## LaCO3F (bastnäsite, P-62c, Z = 6, 423 K, powder X-ray diffraction)
Experimental results
unit cell volume: 441.8 Å³, or 12.27 Å³ per atom

## PbF2 (β, fluorite, Fm-3m, Z = 4)
Experimental results
unit cell volume: 209.6 Å³, or 17.47 Å³ per atom

## BaAl2O4 (hexagonal, P63, 56 atoms per cell, powder)
Experimental results
unit cell volume: 831.2 Å³, or 14.84 Å³ per atom

## BaFe12O19 (P63/mmc, Z = 2)
Experimental results
unit cell volume: 696.2 Å³, or 10.88 Å³ per atom

## Ag2NiInF7 (Imma, 44 atoms per cell, powder)
Experimental results
unit cell volume: 623.1 Å³, or 14.16 Å³ per atom

## WO3 (P4/nmm, 8 atoms per cell, diffraction)
Experimental results
unit cell volume: 110.7 Å³, or 13.83 Å³ per atom

## CdNi3N (Pm-3m, Z = 1, powder)
Experimental results
unit cell volume: 57.16 Å³, or 11.43 Å³ per atom

## Li11La12Fe3O28 (P4/mbm, Z = 2, diffraction)
Experimental results
unit cell volume: 1314 Å³, or 12.17 Å³ per atom

## Li8N2Te (I41md, 44 atoms per cell, 293 K, powder X-ray diffraction)
Experimental results
unit cell volume: 535.4 Å³, or 12.17 Å³ per atom

## Zn2PHO5 (P-1, 18 atoms per cell, diffraction)
Experimental results
unit cell volume: 194.8 Å³, or 10.82 Å³ per atom

## C10H7NS (P-1, 38 atoms per cell, 100 K, diffraction)
Experimental results
unit cell volume: 425.2 Å³, or 11.19 Å³ per atom

## MoBe12 (I4/mmm, Z = 2)
Experimental results
unit cell volume: 223.8 Å³, or 8.61 Å³ per atom

## InPH2O5 (P-1, 18 atoms per cell, diffraction)
Experimental results
unit cell volume: 185.1 Å³, or 10.28 Å³ per atom

## Cs2TiBr6 (K2PtCl6 type, Fm-3m, Z = 4, X-ray powder diffraction)
Experimental results
unit cell volume: 1181 Å³, or 32.80 Å³ per atom

## GdS (NaCl structure, Fm-3m, Z = 4)
Experimental results
unit cell volume: 171.9 Å³, or 21.48 Å³ per atom

## KAlSiO4 (kalsilite, P63, 14 atoms per cell, natural, X-ray diffraction)
Experimental results
unit cell volume: 200.5 Å³, or 14.32 Å³ per atom